When Cu3SiAsSe3 (Pmn21) is calculated with DFT-r2SCAN, the spin polarization of the current (negative for minority spin) is 0.00 %, the ħω_p (minimum over directions) is 1.68 eV, the intraband plasma frequency maximised over crystal directions is 3.10 eV, the ρλ product is 25.0 10⁻¹⁶ Ω m², the ρλ along the best axis is 18.1 10⁻¹⁶ Ω m² and the ρλ along the worst axis is 58.8 10⁻¹⁶ Ω m².
We ran DFT-r2SCAN on Au2Pt3 (R-3m) and found that its spin polarization of the current (negative for minority spin) is 7 %, its ħω_p (minimum over directions) is 5.29 eV, its intraband plasma frequency maximised over crystal directions is 6.59 eV, its ρλ product is 7.9 10⁻¹⁶ Ω m², its ρλ along the best axis is 6.7 10⁻¹⁶ Ω m² and its ρλ along the worst axis is 12.6 10⁻¹⁶ Ω m².
When AgCd3 (P-6m2) is calculated with DFT-r2SCAN, the spin polarization of the current (negative for minority spin) is 0.00 %, the ħω_p (minimum over directions) is 7.72 eV, the intraband plasma frequency maximised over crystal directions is 7.77 eV, the ρλ product is 11.8 10⁻¹⁶ Ω m², the ρλ along the best axis is 11.3 10⁻¹⁶ Ω m² and the ρλ along the worst axis is 13.0 10⁻¹⁶ Ω m².
When rock-salt GaTe (Fm-3m) is calculated with r²SCAN+rVV10, the spin polarization of the current (negative for minority spin) is 0.00 %, the root mean square Fermi velocity is 12.64 10⁵ m/s, the ħω_p (minimum over directions) is 7.77 eV, the ρλ product is 10.3 10⁻¹⁶ Ω m², the ρλ along the best axis is 10.3 10⁻¹⁶ Ω m² and the ρλ along the worst axis is 10.3 10⁻¹⁶ Ω m².
We ran DFT-r2SCAN on Co (Fm-3m) and found that its spin polarization of the current (negative for minority spin) is 36 %, its ħω_p (minimum over directions) is 7.99 eV, its intraband plasma frequency maximised over crystal directions is 7.99 eV, its ρλ product is 5.8 10⁻¹⁶ Ω m², its ρλ along the best axis is 5.8 10⁻¹⁶ Ω m² and its ρλ along the worst axis is 5.8 10⁻¹⁶ Ω m². Experiment gives Co (P63/mmc) a product of resistivity and mean free path of 12.2 10⁻¹⁶ Ω m² (film, by Fuchs' model, Fuchs-Sondheimer fit of resistivity against thickness).
We ran DFT-r2SCAN on Ta2FeOsAl2 (P4/mmm) and found that its spin polarization of the current (negative for minority spin) is 1 %, its ħω_p (minimum over directions) is 2.97 eV, its intraband plasma frequency maximised over crystal directions is 4.58 eV, its ρλ product is 12.4 10⁻¹⁶ Ω m², its ρλ along the best axis is 10.0 10⁻¹⁶ Ω m² and its ρλ along the worst axis is 23.6 10⁻¹⁶ Ω m².
We ran DFT-r2SCAN on GaRh3Sr2 (R-3m) and found that its spin polarization of the current (negative for minority spin) is 0.00 %, its ħω_p (minimum over directions) is 3.68 eV, its intraband plasma frequency maximised over crystal directions is 4.04 eV, its ρλ product is 18.2 10⁻¹⁶ Ω m², its ρλ along the best axis is 17.7 10⁻¹⁶ Ω m² and its ρλ along the worst axis is 18.5 10⁻¹⁶ Ω m².
We ran r²SCAN+rVV10 on Bi2AgMg2 (C2/m) and found that its spin polarization of the current (negative for minority spin) is 0.00 %, its root mean square Fermi velocity is 11.35 10⁵ m/s, its ħω_p (minimum over directions) is 1.19 eV, its ρλ product is 32.4 10⁻¹⁶ Ω m², its ρλ along the best axis is 11.5 10⁻¹⁶ Ω m² and its ρλ along the worst axis is 375.7 10⁻¹⁶ Ω m².